{"formula": "AsCuO₄", "sg": "C2/m", "xc": "r2SCAN+rVV10", "closest As–O contact distance [angstrom]": 1.82, "closest Cu–O contact distance [angstrom]": 1.83}
{"formula": "Ga₇InO₁₂", "sg": "P1̄", "xc": "r2SCAN meta-GGA", "square root of the per-axis mean-square displacement (MSD) of In at 0 K [angstrom]": 0.033, "square root of the per-axis mean-square displacement (MSD) of Ga at 0 K [angstrom]": 0.036, "square root of the per-axis mean-square displacement (MSD) of O at 0 K [angstrom]": 0.053}
{"formula": "FNNi", "sg": "P3̄m1", "xc": "r2SCAN+rVV10", "K/G": 1.71, "longitudinal speed of sound [km/s]": 5.00, "speed of sound (transverse waves) [km/s]": 2.87, "v_m [km/s]": 3.19, "T_D [K]": 444, "amorphous limit of the lattice thermal conductivity [W/mK]": 1.3}
{"formula": "In₃₁MnS₃₂Te₁₆", "sg": "Cm", "xc": "r2SCAN+rVV10", "heat of formation [eV/atom]": -0.61}
{"formula": "AlSb₃Zr₅", "sg": "P6₃/mcm", "xc": "r2SCAN meta-GGA", "lattice vibrational free energy at 50 K [meV per atom]": 31, "lattice vibrational free energy at 100 K [meV per atom]": 27, "lattice vibrational free energy at 200 K [meV per atom]": 9, "lattice vibrational free energy at 298 K [meV per atom]": -21, "lattice vibrational free energy at 600 K [meV per atom]": -154, "lattice vibrational free energy at 1000 K [meV per atom]": -389}
{"formula": "Cu2Pt4SiB2S10", "sg": "P2221", "xc": "r2SCAN meta-GGA", "density [g/cc]": 6.54, "formation energy with respect to competing phases [meV per atom]": 32, "E_coh per atom [eV/atom]": 4.57}
{"formula": "K5CuAs2", "sg": "P63/mmc", "xc": "r2SCAN+rVV10", "remark": "elastically unstable", "elastic constant C11 [GPa]": 35.8, "elastic constant C12 [GPa]": 15.8, "elastic constant C13 [GPa]": 5.5, "elastic constant C33 [GPa]": 51.4, "elastic constant C44 [GPa]": -0.7}
{"formula": "CuIr₅Ti₆", "sg": "Immm", "xc": "r2SCAN meta-GGA", "heat of formation [eV/atom]": -0.81}
{"formula": "CGa₂Mn₆N", "sg": "Fm3̄m", "xc": "r2SCAN meta-GGA", "unscreened plasma frequency [eV]": 1.69, "Fermi velocity v_F (rms) [×10⁵ m/s]": 2.16, "ρλ [×10⁻¹⁶ Ω m²]": 42.0}
{"formula": "Ge₃In₆Ni₅Y₇", "sg": "P6̄", "xc": "r2SCAN meta-GGA", "Y 4d PDOS at E_F (states/eV/Y atom)": 0.44, "Ni 3d PDOS at E_F (states/eV/Ni atom)": 0.27, "In 5s PDOS at E_F (states/eV/In atom)": 0.017, "In 5p PDOS at E_F (states/eV/In atom)": 0.27, "Ge 4s PDOS at E_F (states/eV/Ge atom)": 0.010, "Ge 4p PDOS at E_F (states/eV/Ge atom)": 0.19}
{"formula": "Ac3CmZr4O14", "sg": "R-3m", "xc": "r2SCAN meta-GGA", "volume [Å³ per atom]": 14.8}
{"formula": "Ba₃F₂Te₂", "sg": "C2/m", "xc": "r2SCAN+rVV10", "volume [Å³ per atom]": 31.1}
{"formula": "AgAuMgSc", "sg": "F4̄3m", "xc": "r2SCAN meta-GGA", "interband ε_2 at 3 eV": 6.6, "interband ε_2 at 5 eV": 8.8}
{"formula": "Ca₂SnTe₃", "sg": "Immm", "case": "valence-band holes", "xc": "HSE06 + spin-orbit coupling", "S at carrier concentration 1e+18 cm⁻³ and T = 600 K [μV K⁻¹]": 668, "S at carrier concentration 1e+19 cm⁻³ and T = 600 K [μV K⁻¹]": 470, "S at carrier concentration 1e+20 cm⁻³ and T = 600 K [μV K⁻¹]": 273, "S at carrier concentration 1e+21 cm⁻³ and T = 600 K [μV K⁻¹]": 69}
{"formula": "AgInS₂(110)/CdSnP₂(110) heterointerface", "xc": "r2SCAN+rVV10", "remark": "not checked against measurements", "valence-band edge of the film above that of the substrate [eV]": -0.28, "conduction-band edge of the film above that of the substrate [eV]": -0.32}
{"formula": "Ir₆NbTa", "sg": "P4/mmm", "xc": "r2SCAN meta-GGA", "smallest iridium–iridium separation d_min [angstrom]": 2.76, "closest Nb–Ir contact distance [angstrom]": 2.76, "closest Ta–Ir contact distance [angstrom]": 2.76}
{"formula": "enargite-type Cu₃PS₄", "case": "Mg replacing Cu (Mg_Cu), 2a site, fractional coordinates 0, 0.15, 0, growth limit where the defect forms most readily", "xc": "r2SCAN with HSE06 band edges", "formation energy ΔE_f with the Fermi level at the center of the bandgap [eV]": 1.25}
{"formula": "AlN", "sg": "Pmn2₁", "xc": "r2SCAN meta-GGA", "volume [Å³ per atom]": 10.6, "measured": "AlN (P63mc): volume = 10.43 Å³/atom (diffraction)"}
{"formula": "Cu₄HfS₄", "sg": "I4̄2m", "xc": "r2SCAN meta-GGA", "remark": "without LO-TO splitting", "maximum zone-center phonon frequency (no LO-TO splitting) [1/cm]": 419}
{"formula": "GaMg₂Sr₂", "sg": "C2/c", "xc": "r2SCAN meta-GGA", "interband ε_2 at 3 eV": 6.2, "interband ε_2 at 5 eV": 2.7}
{"formula": "ScGaAl2N4", "sg": "Pm", "case": "-1% biaxial strain in the (100) plane", "xc": "DD-RSH-CAM", "computed E_g (direct) [eV]": 5.050}
{"formula": "In₄SSe₇Zn₂", "sg": "Pm", "xc": "rev-vdW-DF2", "computed electronic band gap [eV]": 0.00}
{"formula": "(101) Al₂Ca₅In surface", "sg": "I4/mcm", "case": "terminated by a half layer of Ca over Al, Ca and Ca", "xc": "r2SCAN meta-GGA", "work function Φ [eV]": 3.10}
{"formula": "ScPtIn", "sg": "P-62m", "xc": "r2SCAN meta-GGA", "modulus of rigidity [GPa]": 39, "E-modulus [GPa]": 106}
{"formula": "C15H13ClN4O", "sg": "P-1", "xc": "r2SCAN+rVV10 shifted to the HSE06 gap", "principal refractive index at 589 nm (44° from a)": 1.52, "principal refractive index at 589 nm (34° from b)": 1.90, "refractive index (589 nm, 33° from c)": 2.05}
{"formula": "O₃PuRb₂", "sg": "C2/m", "xc": "r2SCAN meta-GGA", "total magnetic moment per atom [Bohr magnetons per atom]": 0.67}
{"formula": "PtGe2Te2Se2", "sg": "C2/m", "xc": "r2SCAN+rVV10", "CBM effective mass [m_e]": 0.12}
{"formula": "I41/amd Sn(100) on I4/mcm KInTe2(100)", "xc": "r2SCAN+rVV10", "remark": "this method failed a lab check: work of separation", "work of separation (WoS) [J/m²]": 0.311}
{"formula": "(101) C₃H₄KN₃OS₃ surface", "sg": "P1̄", "case": "terminated by KH over 2 O, S, H and KC₆H₆N₅S₂, from the bulk band edges", "xc": "r2SCAN+rVV10", "surface ionization potential (IP) [eV]": 5.69}
{"formula": "Ba₈Hf₃O₂₄Sb₄", "sg": "I4/mmm", "xc": "r2SCAN meta-GGA", "elastic constant C11 [GPa]": 266, "elastic constant C12 [GPa]": 79.1, "elastic constant C13 [GPa]": 79.8, "elastic constant C33 [GPa]": 257, "elastic constant C44 [GPa]": 86.7, "elastic constant C66 [GPa]": 88.2}
{"formula": "Gd₂MgSe₄", "sg": "Fd3̄m", "xc": "r2SCAN+rVV10", "computed electronic band gap [eV]": 1.71}
{"formula": "(331̄) Cd₂Te₃Zn surface", "sg": "Cc", "xc": "r2SCAN+rVV10", "surface energy σ [J/m²]": 0.39}